PBEsol with the coupling to phonons run on BaPb in Cmcm finished: Sommerfeld coefficient γ = 2.02 mJ/(mol K²)
r2SCAN+U run on Na4GaCr3O8 in R-3m, No. 166 finished: volume = 10.2 Å³ per atom
HSE06+D3(BJ) run on SbAsTe3 in Cm, No. 8 finished: volume = 28.6 Å³ per atom
DFT-r2SCAN run on Ta4NbB6 in Cmmm, No. 65 (remark: metallic, and in good metals electrons carry most of the heat) finished: bulk over shear modulus = 1.33, longitudinal sound speed = 6.96 km/s, transverse sound speed = 4.27 km/s, mean sound speed = 4.71 km/s, Debye temperature = 637 K, minimum lattice thermal conductivity = 1.8 W/(m K)
DFT-r2SCAN run on NiFeS4 in P21/c, No. 14 finished: rms displacement along one axis at 298 K (Ni) = 0.069 Å, rms displacement along one axis at 298 K (Fe) = 0.055 Å, rms displacement along one axis at 298 K (S) = 0.062 Å
DFT-PBEsol run on Nb2TiSiC4 in P3m1 finished: bulk modulus = 188 GPa
r2SCAN+rVV10 run on Li2CuIBr2 in Cmc21, No. 36 finished: calculated least direct gap = 2.92 eV, calculated band gap with spin-orbit coupling = 2.87 eV
DFT-r2SCAN run on cubic pyrochlore cadmium pyroniobate finished: electron density of states mass = 0.37 m_e, effective density of conduction states at 300 K = 5.5e+18 per cm³, distance to the next conduction band = 0.85 eV, hole mass = 2.0 m_e, hole density of states mass = 14 m_e, effective density of valence states at 300 K = 1.4e+21 per cm³
DFT-r2SCAN run on Zr4O5N2 in I4cm, No. 108 finished: mean Bader charge (Zr) = 2.59 e, mean Bader charge (O) = -1.37 e, mean Bader charge (N) = -1.76 e
r2SCAN+U run on LiFeGe2O6 in C2/c, No. 15 finished: density = 4.43 g/cm³
r2SCAN+rVV10 with HSE06 band edges run on Pb3SnTe4 in P4/mmm, No. 123, Sn vacancy, Δμ at the growth limit of lowest defect ΔHf finished: formation energy with Fermi level in mid gap = -0.36 eV
r2SCAN with HSE06 band edges run on tetragonal PbTiO3 in P4mm, Bi on Pb's site (remark: further charges may be stable) finished: transition level above valence band (+1/0) = 2.88 eV, transition level below conduction band (+1/0) = 0.18 eV
DFT-r2SCAN run on MnRh3In2 in Cmmm, No. 65 finished: formation energy = -0.53 eV per atom
DFT-r2SCAN run on Y2InSi in P21/m, No. 11 finished: states at the Fermi level per eV per atom of its element (Y 4d) = 0.97, states at the Fermi level per eV per atom of its element (In 5s) = 0.010, states at the Fermi level per eV per atom of its element (In 5p) = 0.32, states at the Fermi level per eV per atom of its element (Si 3p) = 0.16
DFT-r2SCAN run on MgZr2Rh4Zn in R-3m finished: field gradient's asymmetry (Zn) = 0.00, quadrupole coupling size (Zn) = 0.210 MHz, highest NQR line (Zn) = 0.063 MHz
r2SCAN+rVV10 run on Bi4GeTe7 in P-3m1 finished: electron density of states mass = 0.71 m_e, effective density of conduction states at 300 K = 1.5e+19 per cm³, distance to the next conduction band = 0.01 eV, hole mass = 0.27 m_e, hole density of states mass = 0.31 m_e, effective density of valence states at 300 K = 4.4e+18 per cm³
r2SCAN+U run on Mg2VO3 in P-3m1, No. 164, temp. 300 K finished: lattice thermal conductivity (a) = 34 W/(m K), lattice thermal conductivity (b) = 34 W/(m K), lattice thermal conductivity (c) = 25 W/(m K)
DFT-r2SCAN run on Ti2Nb2C3 in C2/m, No. 12 finished: volume = 12.1 Å³ per atom
DFT-r2SCAN run on ordered CaRuGe0.5Si0.5 in P4mm, No. 99 finished: bulk modulus = 72 GPa
a dielectric-dependent hybrid with spin–orbit coupling run on junction between SrHf0.25Ti0.75O3 and YScO3, strained to SrTiO3 (001) (remark: this method failed a lab check: barrier for electrons) finished: electron barrier from the first layer into the second = 3.044 eV
DFT-r2SCAN run on Ca4MgAg3 in P4/mmm, No. 123 finished: shear modulus = 12.3 GPa, Young's modulus = 33.0 GPa, Poisson ratio = 0.34, density = 4.00 g/cm³, hydrostatic bulk modulus = 35.2 GPa, universal anisotropy index = 0.14
r2SCAN+rVV10 run on FrCl4 in P1, No. 1 finished: nearest neighbours (Cl–Cl) = 2.07 Å, nearest neighbours (Fr–Cl) = 3.47 Å
r2SCAN+rVV10 run on RbNaBeBr4 in P21/m finished: field gradient Vzz (Rb) = -2.02 ×10²¹ V/m², field gradient's asymmetry (Rb) = 0.93, quadrupole coupling size (Rb) = 6.53 MHz, highest NQR line (Rb) = 3.71 MHz, field gradient Vzz (Na) = -0.43 ×10²¹ V/m², field gradient's asymmetry (Na) = 0.67
DFT-r2SCAN run on zirconium phosphate sulfate in Cc, No. 9 finished: bulk over shear modulus = 2.34, longitudinal sound speed = 6.32 km/s, transverse sound speed = 3.30 km/s, mean sound speed = 3.69 km/s, Debye temperature = 441 K, minimum lattice thermal conductivity = 1.2 W/(m K)
HSEsol run on ordered In1.5Ga0.5O3 in R-3, No. 148 finished: calculated least direct gap = 3.18 eV, calculated band gap with spin-orbit coupling = 3.11 eV, density = 7.14 g/cm³
r2SCAN+U run on FeSO3 in R-3, at 600 K finished: cubic forces at classical thermal displacements percent of harmonic = 21, four phonon percent of heat carrying phonons scattering = 12, tunnelling percent of conductivity = 45
DFT-r2SCAN run on NaSi in C2/c finished: net magnetic moment = 0.00 μB per atom
r2SCAN with HSE06 band edges run on magnesium germanium nitride in I-42d, No. 122, Al substituting for Mg, at the chemical potentials of the host's decomposition phases finished: formation energy with Fermi level at valence band top (charge +1) = -1.53 eV, formation energy with Fermi level at valence band top (charge 0) = 2.38 eV
GW (G₀W₀@r2SCAN) run on LiZnN in F-43m finished: calculated least direct gap = 2.00 eV, quasiparticle weight at valence top = 0.75, quasiparticle weight at conduction bottom = 0.79, calculated band gap with spin-orbit coupling = 1.99 eV, calculated least direct gap with spin-orbit coupling = 1.99 eV [experimental value: band gap = 1.98 eV (photoacoustic spectroscopy), band gap = 1.91 eV (at an unstated temperature)]
DFT-r2SCAN run on Pd3Se2 in R32, No. 155 finished: net magnetic moment = 0.00 μB per atom
r2SCAN+U run on Ra2VF6 in P21/c finished: calculated least direct gap = 2.36 eV, calculated band gap with spin-orbit coupling = 2.37 eV
PET-OMat-S (machine-learned potential) run on IrAgCu3 in Cm, No. 8 finished: volume = 13.7 Å³ per atom